[PET-OMAD-S (machine-learned potential)] rock-salt InP: average volume per atom = 20.4 A^3/atom [lab value: InP (F-43m): volume = 25.27 Å³/atom (diffraction)]
[HSEsol] monoclinic Be₇Se₄S₃ in #5: average volume per atom = 15.6 A^3/atom
[r²SCAN+rVV10] tetragonal RhCuRb₂Br₆ in #87: average volume per atom = 27.1 A^3/atom
[r2SCAN] spinel CdY₂Se₄: average volume per atom = 28.8 A^3/atom
[PBEsol] Na2LiCo3O6 in C2/m: average volume per atom = 8.9 A^3/atom
[r²SCAN+rVV10] triclinic Sr₃RuC₄N₄ in #1: average volume per atom = 17.4 A^3/atom
[r2SCAN] YCo3Cu2 in P6/mmm: average volume per atom = 14.1 A^3/atom
[r²SCAN+rVV10] tetragonal ThPb₂O₄ in #139: average volume per atom = 17.6 A^3/atom
[LDA] orthorhombic Mo₂TiNb in #65: average volume per atom = 15.4 A^3/atom
[PBEsol] trigonal GaBNP in #156, +3% isotropic strain within the (0001) plane: average volume per atom = 12.3 A^3/atom
[r2SCAN] cubic CuTl₃I₄ in #217: average volume per atom = 36.5 A^3/atom
[r²SCAN+rVV10] CsSb in P212121: average volume per atom = 46.3 A^3/atom [lab value: volume = 46.16 Å³/atom (diffraction)]
[HSE06] Mg3BeSe4 in I-42m: average volume per atom = 23.8 A^3/atom
[PBE] trigonal TaW₂ in #164: average volume per atom = 16.6 A^3/atom
[LDA] wurtzite CdTe in P63mc: average volume per atom = 32.6 A^3/atom [lab value: CdTe (F-43m): volume = 34.01 Å³/atom (diffraction)]
[r²SCAN+rVV10] trigonal Al₂YSi₂ in #164: average volume per atom = 19.9 A^3/atom [lab value: volume = 20.06 Å³/atom (diffraction)]
[LDA] cubic AgMgAs in #216: average volume per atom = 19.2 A^3/atom [lab value: volume = 20.25 Å³/atom (diffraction)]
[r²SCAN+D4] orthorhombic WBi₂O₆ in #41: average volume per atom = 13.7 A^3/atom [lab value: WBi2O6 (Pca21): volume = 13.55 Å³/atom (diffraction)]
[r2SCAN] Rb2SrCd2O4 in C2/m: average volume per atom = 19.9 A^3/atom
[r2SCAN] Ga2BP3 in P3m1: average volume per atom = 17.6 A^3/atom
[PBEsol] rhombohedral ordered NiGe₀.₂₅Si₀.₇₅ in #146: average volume per atom = 11.5 A^3/atom
[PBE] tetragonal ordered In₀.₅Al₀.₅YN₂ in #115, +1% uniaxial deformation along [100]: average volume per atom = 15.2 A^3/atom
[r²SCAN+rVV10] tetragonal SnRb₂Br₄ in #123: average volume per atom = 38.8 A^3/atom
[r²SCAN+rVV10] monoclinic Bi₂RbIF₆ in #5: average volume per atom = 18.8 A^3/atom